Crystal & Symmetry & System & observed & Functional & Remark & Result \\
\hline
YHf$_2$Zn$_6$ & P6/mmm & - & - & r²SCAN & - & ρ × λ (worst axis) 18.6 ×10⁻¹⁶ Ω m² \\
Pd$_6$AuIn$_5$ & Immm & - & - & r²SCAN & - & bandwidth of hyperbolic dispersion 0.00 eV; avg. Im ε$_{inter}$ for λ from 800 to 2500 nm 8.6 \\
Ti2InC & P63/mmc & - & bulk modulus = 148 GPa (211 MAX phase, hexagonal, powder, 300 K, high-pressure synchrotron XRD in DAC) & GGA-PBEsol & - & compression modulus 140 GPa \\
BaPt & Cmcm & - & - & r²SCAN & - & CIE 1976 lightness 72; CIELAB a* -2; CIE b* 0.00; C*$_{ab}$ 2 \\
HgSc2SiO6 & C2/c & - & - & r²SCAN+rVV10 & - & computed E$_g$^dir 2.84 eV \\
YBi$_2$IrO$_8$ & Cmmm & - & - & r²SCAN & - & largest sphere-integrated spin magnetisation 0.74 μ_B \\
HgTl$_2$PbBr$_4$ & C2/m & (010) in-plane biaxial strain of -0.75% & - & GGA-PBEsol & - & computed lowest direct bandgap 1.922 eV \\
BaSb$_2$ & P2$_1$/m & - & - & r²SCAN + spin-orbit coupling & The undoped crystal's own electrons and holes change the coefficient by 10 μV/K or more up to 10²⁰ per cm³ at 300 K, up to 10²⁰ at 600 K and up to 10²⁰ at 900 K, and the second set's often at heavier doping and lower temperature too. Those values, of which some even have their sign reversed, hang on the overlap, and on giving electrons and holes the same relaxation time. r2SCAN can close a real gap & undoped Seebeck coefficient along the third-best conducting direction at room temperature -88 μV/K; undoped Seebeck coefficient along the third-best conducting direction at 600 K -101 μV/K; undoped Seebeck coefficient along the third-best conducting direction at 900 K -72 μV/K \\
orthorhombic Fe$_3$B & - & - & - & r²SCAN & - & Fe 3d electron count per atom (filled states) 6.7; occupied Fe 3d band center relative to the Fermi level -2.89 eV; B 2p electron count per atom (filled states) 2.9; occupied B 2p band center relative to the Fermi level -4.56 eV \\
AgBiW2O8 & I-4 & (112) surface, ending in O over O, from the bulk band edges & - & HSE & - & surface ionization potential 7.89 eV \\
Pb$_2$HfO$_6$ & P4$_2$/mnm & - & - & r²SCAN & - & energy above the convex hull 38 meV per atom; cohesive energy E$_c$ 5.10 eV atom⁻¹; calculated density 9.38 g cm⁻³; formation enthalpy with spin-orbit coupling -1.813 eV atom⁻¹ \\
B19 VPt & Pmma & - & - & r²SCAN & - & main component V$_{zz}$ of the EFG tensor at V 1.71 ×10²¹ V/m²; η$_Q$(V) 0.95; unsigned quadrupole coupling constant (QCC) of V 2.14 MHz; highest NQR transition frequency for V 0.415 MHz \\